DFT results

Compound & Symmetry & Case & Method & Calculated lowest direct bandgap [eV] & measured \\
\hline
LiBC (lithium borocarbide) & P6$_3$/mmc, no. 194 & at 6 GPa & PBE+D3 & 1.351 & - \\
Li2Ca2Mg2O5 & P-3m1 & - & HSE06@PBE & 6.048 & - \\
GeSnO2 & P4mm & - & HSE06@PBE & 2.611 & - \\
rhombohedral barium titanate & - & - & GW (G₀W₀@LDA) & 4.168 & BaTiO3 (P4mm): smallest direct gap 3.05 eV (298 K, optical absorption) \\
ZrSiC$_2$ & R3m, no. 160 & at 5 GPa & PBE0@PBE & 2.442 & - \\
GeSi$_2$ & C2/m, no. 12 & biaxial ε$_∥$ = -3%, (001) plane & DFT-HSE06 & 1.741 & - \\
GaSb (gallium antimonide) & - & at 4 GPa & PBE+D3(BJ) & 0.486 & GaSb (zinc blende, F-43m) at ambient pressure: band gap 0.81 eV (0 K, temperature-dependent photoluminescence) \\
fluorite zirconia & - & - & PBE0 & 6.210 & ZrO2 (monoclinic, P21/c): smallest direct gap 5.3 eV (electron energy loss spectroscopy) \\
Ga$_2$AlP$_3$ & I-4m2, no. 119 & cell parameters taken from In$_2$AlP$_3$ & DFT-HSE06 & 1.853 & - \\
NaLuS$_2$ (sodium lutetium sulfide) & R-3m, no. 166 & (11-20) surface, film 7.6 angstroms in thickness & DFT (LDA) & 2.393 & - \\
ordered In$_{0.125}$Ga$_{0.625}$Al$_{0.25}$As & Cm, no. 8 & - & rSCAN & 0.808 & - \\
anatase-type tin dioxide & - & -4.5% (100) biaxial strain, out-of-plane dimension fixed & DFT-r2SCAN & 3.626 & SnO2 (P42/mnm): band gap 3.6 eV (n-type) \\
ordered Ge$_{0.4}$Si$_{0.6}$ & C2/m, no. 12 & (0 0 1) surface, H-capped slab of thickness 10.6 Å & DFT-HSE06 & 1.974 & - \\
alpha-bismuth selenide & - & sheet, 2-layer-thick film & HSE06@PBE & 0.873 & Bi2Se3 (tetradymite-type, 6 quintuple layers, R-3m): optical gap 0.5 eV (few layers, film, 6 layers, optical absorption) \\
TlSbPBr & R3m, no. 160 & (11-20) surface, film 7.9 angstroms in thickness & DFT-PBEsol & 1.181 & - \\
SiGeN$_2$O & P2$_1$, no. 4 & (1 0 0) surface, film 14.3 angstroms in thickness & HSE06@PBE & 4.835 & - \\
MgCd$_2$Se$_3$ & P2$_1$, no. 4 & -1% uniaxial deformation along [010] & HSE03 & 2.025 & - \\
SnBiSbTe$_4$ & - & sheet, parallel-stacked bilayer, Te on top of Te & PW91 & 0.833 & - \\
zinc-blende cadmium selenide & F-43m, no. 216 & - & DFT-PBEsol & 0.475 & band gap 1.7 eV (sphalerite, 300 K, direct) \\
ordered Ga$_{0.5}$Al$_{0.5}$As$_{0.5}$P$_{0.5}$ & Pmm2, no. 25 & at 3 GPa & DFT-PBEsol & 1.331 & - \\
rhombohedral lithium nitrate & R-3c & - & HSE06@PBE & 5.585 & - \\
LuYO$_3$ & P3m1, no. 156 & cell parameters taken from LaYO$_3$ & LDA (VWN) & 3.494 & - \\
matlockite-type BaFCl & P4/nmm, no. 129 & at 3 GPa & HSE06@PBE & 6.721 & - \\
AlSb (aluminum antimonide) & - & - & DFT-PBE & 1.256 & smallest direct gap 2.3 eV (zincblende, 295 K, critical point E0, electroreflectance) \\